Calculated properties

* half-Heusler ZrNiSn (F-43m): HSE06 computed band gap 0.58 eV [experiment: band gap = 0.5 eV (half-Heusler, single crystal, angle-resolved photoemission spectroscopy)]
* Nb$_5$Sn (P2/m, monoclinic): HSE06 computed band gap 0.00 eV
* YSH (P-6m2), -1.6% biaxial strain in the (11-20) plane: DD-r²SCANH computed band gap 2.70 eV
* GeAsSe (Pnna, orthorhombic): TASK computed band gap 2.33 eV
* Ba$_2$V$_2$Te$_2$O$_{11}$ (P2$_1$/m, monoclinic), geometry optimized with r2SCAN: mTASK computed band gap 4.11 eV
* Rh2O3 (Pbcn): DD-r²SCANH with spin-orbit coupling computed band gap 1.67 eV [experiment: Rh2O3 (I, R-3c): band gap = 1.4 eV]
* Li$_2$MnAlO$_4$ (P2$_1$/c, monoclinic): r²SCAN+U computed band gap 2.16 eV
* AgBI$_4$ (P-42c, tetragonal): HSE06 computed band gap 3.66 eV
* Cu$_6$GaO$_8$ (Fm-3m, cubic): r²SCANh computed band gap 0.00 eV
* MgCdO$_2$ (001) (Pmmn, orthorhombic), film 12.8 angstroms in thickness: PBEsol computed band gap 0.45 eV
* Ba$_2$ZnAsP (Ima2, orthorhombic): HSE06 computed band gap 1.24 eV
* CuBe3GaO5 (R3m): HSE06 computed band gap 3.76 eV
* Hf$_3$TiSe$_8$ (P1, triclinic): SCAN computed band gap 0.50 eV
* Sc$_2$NbB$_6$ (P6/mmm, hexagonal): OFR2 computed band gap 0.00 eV
* HfTi2Ga4 (Immm), at 4 GPa: HISS computed band gap 0.00 eV
* Cu2AgNi3O6 (C2/m): r2SCAN (remark: doubtful) computed band gap 0.00 eV